crystal, space group, system, method, remark, magnetic moment [μ_B/atom], experiment
CoSc2, "I4/mmm, tetragonal", -, r2SCAN, -, 0.33, -
Rh2Fe, "I4/mmm, tetragonal", -, r2SCAN, -, 0.00, -
MnCo4Ni4, -, "(100) film, about 11 Å thick (on the ordered crystal's own axes), with Fe for the outermost Ni", HSEsol, -, 2.01, -
Zn2CdMgTe4, "I-42m, tetragonal", -, HSE06, -, 0.00, -
Pt12Cr3V, "P4/mmm, tetragonal", -, r2SCAN, -, 0.64, -
Pt14NiCr, "P4/mmm, tetragonal", -, r2SCAN, -, 0.00, -
TmLaSe3, "Cmcm, orthorhombic", -, r2SCAN+rVV10, 4f moments left out, 0.00, -
palladium monocarbide (PdC), "P2_1/m, monoclinic", -, r2SCAN+rVV10, the magnetic order is undecided, 0.10, -
Ta2Ti2CN3, P3m1, -, PBEsol+SOC, -, 0.12, -
Fe4Mn3, "I4/mmm, tetragonal", -, r2SCAN, the magnetic order is undecided, 0.54, -
LiMgCdF6, P42nm, -, r2SCAN, -, 0.11, -
CeKB12, "Fm-3m, cubic", -, r2SCAN, -, 0.07, -
Pd2ZrP2, "P-3m1, trigonal", -, r2SCAN, -, 0.00, -
Cs4RbZn3F12, Im-3m, -, r2SCAN, -, 0.05, -
AuPrGe, "P6_3mc, hexagonal", -, PBEsol, -, 0.69, -
VMnBr4, "P2/m, monoclinic", -, r2SCAN+U+rVV10, -, 0.00, -
FeGeIrO6, "P-31c, trigonal", -, r2SCAN+U, -, 0.33, -
CuTlKBr4, "P-1, triclinic", -, r2SCAN+U+rVV10, -, 0.00, -
MoSn2O6, "P321, trigonal", -, r2SCAN+U, -, 0.00, -
NiZnMg14O16, "Pmmm, orthorhombic", -, r2SCAN+U, -, 0.00, -
VMnKF6, "P312, trigonal", -, LDA+U, -, 0.78, -
PuNa3O4, "Fmmm, orthorhombic", (001) plane strained biaxially by +1.2%, HSE06, -, 0.38, -
manganese disulphide (MnS2), "P6_3mc, hexagonal", ↑↑↓↓, rev-vdW-DF2, -, 0.00, -
CrTiZr2Hf2N6, "C2, monoclinic", -, r2SCAN, not the ground state, 0.27, -
C14H14Cl2CoN4, "P2_1, monoclinic", -, r2SCAN+rVV10, -, 0.09, -
FeNi2, "P2/m, monoclinic", shear strain of +3.6% between the [010] and [001] directions, PBEsol, -, 1.28, "unstrained FeNi2 (alloy, Fm-3m): saturation moment per atom = 1.444 μB (2 K, SQUID)"
Cu2UP2, "P-3m1, trigonal", (10-10) plane strained biaxially by +1.5%, TM, -, 0.40, -
Ag8Ge3SiSe4S8, "Cm, monoclinic", -, r2SCANh, -, 0.00, -
CoLuPO, "P4/nmm, tetragonal", (001) plane strained biaxially by -0.75%, r2SCAN, -, 0.12, -
Ba8P5, "C2/m, monoclinic", -, r2SCAN+rVV10, -, 0.07, -
Pd12Ta, "Im-3, cubic", -, r2SCAN, -, 0.00, -
CrCuKF6, "Pnma, orthorhombic", -, r2SCAN+U, -, 0.00, -